Computed values

Crystal; Space group; Case; expt.; Method; Remark; Theoretical E_gap [eV]
strontium gallate; P6_322; -; SrGa2O4 (phase not stated): optical gap 4.7 eV (optical absorption); HSE06; -; 4.4
YCu3O6; C2/m; -; -; HSE06; -; 2.5
K5PtO2Te; P4/mmm; -; -; HSE06; -; 1.7
bct Sn; I4/mmm; -; Sn (Fd-3m): band gap 0 eV (at an unstated temperature); HSE06; -; 0.0
As2SSe2; R-3m; -2.25% (0001) biaxial strain, out-of-plane dimension fixed; "unstrained As2SSe2 (amorphous): optical gap 1.62 eV (298 K, glass; edge at 15% transmission, 0.178 cm thick (absorption about 8 cm-1), optical transmission)"; PBE0-1/3; -; 1.6
Cu2MgAlSe4; I-42m; -; -; HSE06; -; 0.0
NaMgAs; P4/nmm; -; -; r²SCAN; -; 1.7
TaTcIrAl; P42/mmc; -; -; MS1; -; 0.0
MnFe2B4; Immm; -; -; r²SCAN; -; 0.0
V6Cr5In; Immm; -; -; LDA; -; 0.0
AlNb2Te4; P2_1/c; -; -; r2SCAN+rVV10; -; 0.0
Sr2H3Cl; P-3m1; -; -; HSE06; -; 3.0
Sn3SeS3; Cmcm; -; -; HSE06; -; 0.0
K6NbTlAs4; Pnma; -; -; HSE06; -; 1.8
CaGeSe2; Pm; -; -; HSE06; -; 1.1
CaGa2Te4; I422; -; -; r2SCAN+rVV10; -; 0.4
CaZn3In; Cmme; -; -; r²SCAN; -; 0.0
(10-10) MgHfAs2 surface; R-3m; 4.4 Å thick layer; -; LDA; -; 0.0
SrZnPoO5; C2/c; -; -; r²SCAN; -; 1.1
Zr3WSi2; Fmm2; -; -; r²SCAN; -; 0.0
ordered Mg0.5Zn0.5Y2ScN; I4/mmm; -; -; HSE12s; -; 0.0
gallium sesquitelluride; Cm; -; Ga2Te3 (sphalerite type, F-43m): band gap 1.1 eV; TPSSh; -; 0.8
Mg3MoN4; Pmn2_1; -; -; HSE06; -; 4.3
Rb2PrPmSe4; P2/m; -; -; r2SCAN+rVV10; 4f levels left out; 2.2